compound & space group & case & theory & volume [Å³ per atom] & lab value \\
\hline
aubertite (CuAl(SO₄)₂Cl·14H₂O) & - & - & r²SCAN+U+rVV10 & 9.1 & volume = 9.32 Å³/atom (diffraction) \\
In4Al3PAs6 & R3m & - & PBEsol & 25.4 & - \\
trigonal ScCuSSe & P3m1, no. 156 & - & MS1 & 19.9 & - \\
monoclinic Ba₃In₂As₃P & C2, no. 5 & at 3 GPa & HISS & 29.7 & - \\
hexagonal ZrGa₂ & P6/mmm, no. 191 & - & HSE06 & 17.7 & ZrGa2 (Cmmm): volume = 17.69 Å³/atom (diffraction) \\
monoclinic HgGe₂O₅ & C2/c, no. 15 & - & r2SCAN & 11.7 & - \\
tetragonal KBe₄As₃ & P4/mmm, no. 123 & - & r2SCAN & 17.4 & - \\
rhombohedral Cs₈Au₄HCl₃ & R-3m, no. 166 & - & r²SCAN+rVV10 & 42.5 & - \\
cubic lutetium dodecaboride & Fm-3m, no. 225 & - & SCAN+rVV10 & 7.9 & - \\
NdSm3S6 & P21/m & - & r²SCAN+rVV10 & 24.7 & - \\
SnGeSi4 & Imm2 & at 0.5 GPa & PBEsol & 22.4 & - \\
Rh2SiSe5 & C2/m & - & r²SCAN+rVV10 & 21.1 & - \\